First-principles data

Li6Mn4As5 (C2); DFT (r2SCAN); mean atomic volume 18.1 Å^3/atom
disilicon dinitride oxide (Si2N2O) (Cmc21), -2% strain applied along the [100] axis; DFT (LDA); lowest zone-center optical phonon frequency (negative if imaginary) 174.9 1/cm
NbVC (P3m1); DFT (PBEsol); E_form -0.49 eV atom⁻¹
NaNbTeS (P63mc); DFT (r2SCAN); ρ_calc 5.31 g cm⁻³; formation energy ΔEcp relative to the most competing phases 65 meV/atom; E_coh 4.22 eV atom⁻¹
Ge2RuI6 (P2/m); hybrid DFT (HSE06); calculated minimum direct band gap 1.24 eV
half-Heusler MgPdSb; r2SCAN+rVV10; E_form -0.65 eV atom⁻¹
Ba2ScSbO6 (Fm-3m); G0W0@r2SCAN (with r2SCAN's spin-orbit coupling added); smallest direct bandgap in single-shot GW (G₀W₀) with spin–orbit effects 6.08 eV; calculated ΔEg (direct minus fundamental, SOC-corrected G0W0) 0.00 eV
scandium oxychloride (ScOCl) (Pmmn); HSE06+D3; calculated E_gap 6.02 eV
MgZnSe2 (P3m1); PET-OMAD-S (machine-learned potential); bulk modulus B 53 GPa
RuPdAl2 (Fm-3m); DFT (r2SCAN); solar absorption efficiency of a flat surface 45 %; quasi-static Q_LSPR (−ε1/ε2) at 633 nm 0.15; reflectivity R(λ = 633 nm) 52 %; visible light transmittance of a film 10 nm thick 35 %; variation of reflectance R with polarisation at 633 nm 0 points; ⟨ε2^inter⟩ (λ = 800–2500 nm) 25.7
antimony selenobromide (SbSeBr) (Pnma); r2SCAN+rVV10; lowest optical phonon frequency at Γ 22 1/cm; ω_max(Γ) with LO–TO splitting 225 1/cm; average frequency ω_avg of the polar lattice vibrations 42 1/cm
metaboric acid (HBO2) (C2); hybrid DFT (HSE06); calculated minimum direct band gap 9.13 eV
Ti2MnAl (F-43m), double counting: fixed, kelvin: 600; PBEsol+DMFT at 600 K with a fixed double counting, paramagnetic; energy gap from paramagnetic DMFT 0.0 eV; max. long-lived local moment mz (DMFT, PM phase) 1.1 μB; maximum instantaneous local moment along a single axis (DMFT) 2.49 μB
RaPd3 (Pnma); DFT (r2SCAN); ρ_calc 9.12 g cm⁻³; formation energy ΔEcp relative to the most competing phases 59 meV/atom; E_coh 3.78 eV atom⁻¹; Fermi-level density of states 0.61 per eV per atom
fluorite-type lanthanum dihydride, under biaxial strain of +1% in the (001) plane, other dimensions fixed; DFT (PBE); average DOS within approximately ±0.2 eV of the Fermi level 0.333 states/eV per atom; mean carrier speed at the Fermi energy 4.899 10⁵ m/s; elastic strain energy 1.132 meV/atom; average in-plane stress (tensile positive) 1.354 GPa
ZrPtGe2 (Pmn21), (100) surface, 6.1 Å film; DFT (PBE); average DOS within approximately ±0.2 eV of the Fermi level 0.483 states/eV per atom
D019 MgCd3 (P63/mmc); PBEsol with the coupling to phonons; γ 4.03 mJ/(mol K²)
ZnBe2N2 (Pnma); DFT (r2SCAN); ρ_calc 4.54 g cm⁻³; E_coh 4.47 eV atom⁻¹
Pb2STe (R-3m); DFT (PBEsol) (remark: doubtful); direction-averaged hole mass mh (harmonic mean) 0.105 m₀
KGaSnO4 (C2/m), temperature: 300; DFT (r2SCAN); κL along the highest-κ direction at room temperature (r2SCAN, BTE) 7.17 W/(m·K); average LTC at room temperature excluding isotope scattering, from r2SCAN Boltzmann transport calculations 5.51 W/(m·K); four-phonon (4ph) share of scattering among the phonons responsible for heat transport at room temperature from the Peierls–Boltzmann equation in r2SCAN 7 %; thermal-conductivity-weighted median phonon mean free path at room temperature from r2SCAN BTE calculations 18.9 nm
RbFeTe2 (Cccm); r2SCAN+rVV10; mean atomic volume 33.6 Å^3/atom
beta-manganese dioxide (P42/mnm); DFT (r2SCAN); shear elastic modulus 118 GPa; E 308 GPa
HfTa2ZrSi4 (Pmm2), under biaxial strain of +2% in the (001) plane, other dimensions fixed; DFT (r2SCAN); average nearest-neighbour interatomic distance 2.757 Å; smallest first-neighbour distance of silicon 2.714 Å; maximum distance from Si to its first-shell neighbors 3.102 Å
gallium antimonide (GaSb) (I-4m2); PET-MAD-S 1.6 (machine-learned potential); bulk modulus B 59 GPa; vs measured: GaSb (F-43m): bulk modulus 56.2 GPa (300 K, from elastic constants)